Computed values

Task: estimate the MN12-SX result for B4 magnesium selenide (-3% biaxial strain in the (10-10) plane).
Answer: theoretical bandgap 3.72 eV
Measurements on unstrained MgSe (zinc blende, F-43m) find a band gap of 4.05 eV (300 K).

Task: estimate the r2SCAN+rVV10 result for β′-NbRu (101) deposited on tetragonal NbAs (001).
Answer: shortest interatomic distance across the interface 2.45 Å

Task: estimate the DFT-LDA result for CoSnF6 (R-3) (remark: doubtful: it relaxed to a cell whose proportions differ from the given one's by over 8%).
Answer: average volume per atom 11.5 Å3/atom
In the lab, it shows a volume of 13.65 Å³/atom (diffraction).

Task: estimate the r2SCAN with spin–orbit coupling result for monoclinic Rb2PbS2 (P21/c).
Answer: spin splitting of the valence band 0.00 meV, VB spin-splitting coefficient α 0.00 eV Å, conduction-band spin splitting Δc 0.00 meV and CB spin-splitting coefficient α 0.00 eV Å